Computed values

Cu3SbS4 (Pmn21), at 300 K
functional: r2SCAN
frequency at which the normalised accumulated lattice thermal conductivity for 100 nm crystallites reaches 50%: 50 cm⁻¹
frequency at which the normalised accumulated lattice thermal conductivity for 100 nm crystallites reaches 90%: 102 cm⁻¹

Ca2Pd(PO4)2 (C2/m), n-type conduction
functional: HSE06 + SOC
(S²σ/τ)_max at T = 300 K: 23 ×10¹⁰ W/(m K² s)
(S²σ/τ)_max at T = 600 K: 32 ×10¹⁰ W/(m K² s)
(S²σ/τ)_max at T = 900 K: 37 ×10¹⁰ W/(m K² s)

Y2MnZrS6 (R3), biaxial ε∥ = +0.8%, (10-10) plane
functional: PET-OMat-S (machine-learned potential)
cell volume per atom: 23 Å^3/atom

Hf4SeS (P-6m2)
functional: r2SCAN
dNN(Hf–S): 2.64 Å
dNN(Hf–Se): 2.74 Å

CaO2 (Cmce)
functional: rev-vdW-DF2
theoretical band-gap energy: 2.9 eV

K4Cu3NiS5 (Pm)
functional: HSE06
theoretical band-gap energy: 0.0 eV

C8H20N2O2S (C2/c)
functional: r2SCAN+rVV10
energy above hull (E_hull): 117 meV/atom
cohesion energy: 4.12 eV/atom
mass per unit volume: 1.27 g cm⁻³

CrPdAu6 (C2/m)
functional: OFR2
magnetic moment: 0.5 μ_B/atom

Y3Co2Ga (P4/mmm), biaxial ε∥ = -2.25%, (001) plane
functional: HSE03
lowest zone-centre optic mode frequency (negative when imaginary): 87.46 cm⁻¹

Ba3MgNb2O9 (P-3m1), n-type conduction
functional: r2SCAN + SOC
Seebeck coefficient at 600 K and a carrier concentration of 1e+18 cm⁻³: -702 μV K⁻¹
Seebeck coefficient at 600 K and a carrier concentration of 1e+19 cm⁻³: -505 μV K⁻¹
Seebeck coefficient at 600 K and a carrier concentration of 1e+20 cm⁻³: -319 μV K⁻¹
Seebeck coefficient at 600 K and a carrier concentration of 1e+21 cm⁻³: -158 μV K⁻¹

BaNi2S4 (P2_1/m)
functional: r2SCAN
constant-volume specific heat capacity at 298 K: 0.405 J/g·K

Cs3Sr(BO3)2 (P-3m1)
functional: r2SCAN
formation enthalpy: -2.3 eV/atom

TlAgCd2Se4 (Cm)
functional: HSE06
remark: k-mesh untested
a-axis lattice thermal conductivity at 300 K (BTE, HSE06): 1.43 W/(m·K)
lattice thermal conductivity along the b axis at 300 K from the Boltzmann transport equation with HSE06: 1.61 W/(m·K)
HSE06 κph(300 K) along the crystallographic c axis from the Peierls–Boltzmann equation: 1.26 W/(m·K)
κL,avg (300 K, isotopically pure, BTE, HSE06): 1.44 W/(m·K)
lattice thermal conductivity along the most conductive direction at 300 K from the Boltzmann transport equation with HSE06: 1.61 W/(m·K)

Na3Ag2AuS3 (Cmcm)
functional: r2SCANh
theoretical minimum direct energy gap: 2.99 eV
theoretical E_gap with SO coupling: 2.54 eV
mass per unit volume: 3.84 g cm⁻³
decomposition energy ΔEd (compound minus competing phases): 39 meV/atom

Ti2Mn2Co2GeSi (P-4m2)
functional: r2SCAN
cell volume per atom: 12 Å^3/atom

Mo4GaSiC2 (P-6m2)
functional: r2SCAN
real permittivity ε′ at 633 nm: -5.2
optical dielectric constant (imaginary part, 633 nm): 24

LiFeTi2O6 (R3)
functional: PBEsol
remark: not the ground state
K0: 156 GPa

hexagonal GaN, As replacing N paired with Cd replacing Ga
functional: HSE06
remark: As_N–Cd_Ga can rearrange into a lower defect
(1+/0) thermodynamic transition level above the valence band edge: 0.50 eV
(1+/0) thermodynamic transition level below the conduction band edge: 2.70 eV
(0/1-) thermodynamic transition level above the valence band edge: 1.51 eV
(0/1-) thermodynamic transition level below the conduction band edge: 1.69 eV

MnAl2AsO8 (Cmmm)
functional: HSE06
theoretical band-gap energy: 0.1 eV

xenotime HoPO4
functional: PBEsol, at 300 K with vibrations, on the crystal relaxed again in that
cell volume per atom: 12 Å^3/atom
measured: volume = 11.86 Å³/atom (diffraction)

RbReF8 (P4/nmm)
functional: HSE06
theoretical minimum direct energy gap: 3.70 eV
theoretical E_gap with SO coupling: 3.66 eV
theoretical smallest same-k valence-to-conduction gap with SOC: 3.69 eV

La2GeSb (P4_2/mmc)
functional: r2SCAN+rVV10
K0: 58 GPa

NbIrCuPt (Pmmm)
functional: PBEsol
remark: without LO-TO splitting
top zone-centre optical mode: 207 cm⁻¹

La4Au (I4/mmm)
functional: r2SCAN
dNN(La–Au): 3.26 Å
nearest-neighbour La–La distance: 3.65 Å